DFT results

Formula  Symmetry  Case  Theory  Remark  Result  experimental value
ordered Ta$_{0.5}$Nb$_{0.5}$Te$_{4}$  #89  -  DFT (LDA)  doubtful: it includes the strain energy of another functional's geometry  formation energy -0.30 eV per atom  -
ordered Rb$_{0.2}$Li$_{0.8}$Br  #4  -  r2SCAN+rVV10  -  density 3.06 g/cm³; cohesive energy 3.22 eV/atom  -
phosphorus  #74  -  DFT-PBE  -  formation energy 0.05 eV per atom  P (phase not stated): formation enthalpy -4.2 kcal/mol (relative to solid P4)
TiWAl$_{6}$  #12  -  PET-OMat-S (machine-learned potential)  -  shear modulus (Hill average) 89.49 GPa; Young's modulus (Hill average) 216.2 GPa; Poisson's ratio (Hill average) 0.208; longitudinal speed of sound in a polycrystal 6.766 km/s; transverse speed of sound in a polycrystal 4.108 km/s; elastic Debye temperature 543.1 K  -
PtSe  -  sheet, on the lattice of PtTe  rev-vdW-DF2  without LO-TO splitting  highest zone-center phonon frequency 190 cm⁻¹  -
CsCl-type LuRh  -  -  DFT-r2SCAN  -  width of the hyperbolic range of photon energy 0.00 eV; chroma C* 31; lightness L* 77; redness a* -5; yellowness b* 31; least plasma energy over polarisations 5.02 eV  -
LaAuGe  #186  under 1 GPa  DFT-PBEsol  -  volume 22.7 Å³ per atom  LaAuGe (P63mc) at ambient pressure: volume 23.45 Å³/atom (diffraction)
titanium(II) sulfide  #129  same cell size and shape as ZrS  GFN1-xTB (tight binding)  doubtful  transverse speed of sound in a polycrystal 2.487 km/s; elastic Debye temperature 304.3 K  -
ErNbRu$_{2}$ (110)  #225  -  PET-MAD, on a structure that it relaxed and DFT didn't  -  adsorption energy of N by a learned potential, which relaxed the structure -1.21 eV  -
SrReRhSi$_{2}$  #129  -  DFT-r2SCAN  -  shear modulus 49 GPa; Young's modulus 126 GPa  -
ordered In$_{0.5}$Al$_{0.5}$N  #160  -  DFT-PBE  doubtful: it includes the strain energy of another functional's geometry  formation energy -0.49 eV per atom  -
La$_{2}$Rh$_{3}$Zn  #166  -  DFT-r2SCAN  -  density 9.54 g/cm³; energy above competing phases -13 meV/atom; cohesive energy 5.02 eV/atom; states at Fermi level 0.49 per eV per atom  -
SrPbTi$_{2}$O$_{6}$  #123  under 9 GPa  DFT-r2SCAN  -  hole mass (harmonic mean over directions) 0.841 m_e  -
rock-salt YN  Fm-3m  -  DFT-PBEsol  without LO-TO splitting  highest zone-center phonon frequency 185 cm⁻¹  -
TbAuIn  P63/mmc  no spin  DFT-r2SCAN  -  density 11.35 g/cm³; states at Fermi level 0.504 per eV per atom  -
Nd$_{3}$Eu$_{3}$B$_{5}$O$_{15}$  #186  -  a learned potential, quasi-harmonic to first order, on a structure that the potential relaxed and DFT didn't  -  mean linear thermal expansion at 300 K by a learned potential 10.1 10⁻⁶/K; mean Grüneisen parameter at 300 K by a learned potential 1.35; thermal pressure coefficient at 300 K by a learned potential 3.02 MPa/K; thermal expansion along a at 300 K by a learned potential 4.4 10⁻⁶/K; thermal expansion along b at 300 K by a learned potential 4.4 10⁻⁶/K; thermal expansion along c at 300 K by a learned potential 21.6 10⁻⁶/K  -
NaLaOsH$_{6}$  #156  -  r2SCAN+rVV10  -  density 6.37 g/cm³; energy above competing phases -32 meV/atom  -
HfZrSe4  C2/m  sheet, 2 layers  PET-MAD-S 1.6+D3(BJ) (machine-learned potential)  -  cleavage energy 0.34 J/m²  -
rhombohedral sodium azide  -  under 5 GPa  DFT-PBEsol  -  lowest optical phonon at the zone centre (negative if imaginary) 144.0 cm⁻¹  -
scandium trialuminide  #221  same cell size and shape as LiAl$_{3}$  DFT-PBEsol  -  resistivity at 300 K 5.2 μΩ cm  -
NaNb$_{3}$Au$_{2}$  #123  -  DFT-PBEsol  -  resistivity at 300 K 32.8 μΩ cm  -
BN  F-43m  -2% biaxial strain in the (001) plane  DFT-PBEsol  -  hole mass (harmonic mean over directions) 0.514 m_e; shear modulus (Hill average) 410.5 GPa; Young's modulus (Hill average) 935.1 GPa; energy relative to the unstrained cell 13.69 meV/atom; mean in-plane stress, positive in tension -19.18 GPa  unstrained BN (cubic, F-43m): shear modulus 409 GPa (isotropic average), Young's modulus 850 GPa (ceramic, 298 K)
Sr$_{2}$CoRuO$_{6}$  #1  -  DFT-r2SCAN  -  largest atomic moment 2.71 μB; magnetisation 0.00 T  -
silicon nitride  #227  same cell size and shape as Ge$_{3}$N$_{4}$  DFT-PBE  -  static dielectric constant 18.8  unstrained Si3N4 (phase not stated): static permittivity 7.6